We ran PBE on BaB2S4 [Cc] and found that its formation energy from the elements is -1.00 eV atom⁻¹.
We ran r2SCAN, of the electrons alone, at long wavelengths on NbO2(ClO2) [P21/m] and found that its optical anisotropy Δn is 0.478 and its refraction index is 2.132.
When ordered Mg₀.₅Zn₀.₅O [R3m] ((0001) plane strained biaxially by +2.4%) is calculated with PBEsol, the static k value is 8.3.
We ran r2SCAN+rVV10 on Th₂Ru₅PdC₂ [P4/mmm] (treated as non-magnetic) and found that its atomic volume is 15.0 Å³/atom.
When Ca₂YF₇ [P1̄] is calculated with PBEsol, the calculated density is 4.03 g cm⁻³.
We ran PBEsol on BeHgS₂ [R3m] and found that its formation energy from the elements is -0.50 eV atom⁻¹.
When AgMnRuBr6 [P312] is calculated with r2SCAN+U+rVV10, the calculated density is 5.30 g cm⁻³ and the energy above the convex hull of competing phases is 38 meV/atom.
When GdNpO₄ [P4/mmm] is calculated with r2SCAN, the formation energy from the elements is -3.56 eV atom⁻¹.
We ran HSE06 on NaLuTe₂ [I4₁/amd] and found that its calculated band-gap energy is 1.79 eV.
When AgTaS₃ [Cmcm] is calculated with HSE06, the atomic volume is 18.7 Å³/atom. Experimentally, AgTaS3 (Cmcm) has a volume of 18.39 Å³/atom (diffraction).
When Hf₃CN₂ [P3̄m1] is calculated with PBEsol+SOC, the density of states within about 0.2 eV of the Fermi energy is 0.262 states/eV per atom.
We ran HSE06 on MgGaGeN3 [P21] and found that its atomic volume is 11.6 Å³/atom.
When Cs₃Sb₂I₆Cl₃ [P3̄m1] is calculated with an optimally tuned hybrid (PBE-based, with a spin-orbit correction), the calculated difference between the minimum direct gap and the fundamental gap with the optimally tuned hybrid functional is 0.02 eV.
We ran r2SCAN on a two-dimensional (2D) nanosheet of SnCuO₂ [P4mm] (1-layer) (remark: doubtful) and found that its DOS at the Fermi level is 0.233 states/eV per atom.
When BeCN₂ [I4̄m2] (compare: structure) is calculated with RPBE, the bandgap computed using the RPBE functional is 3.79 eV.
When Zr₂RuPt [Fm3̄m] is calculated with r2SCAN, the atomic volume is 18.0 Å³/atom.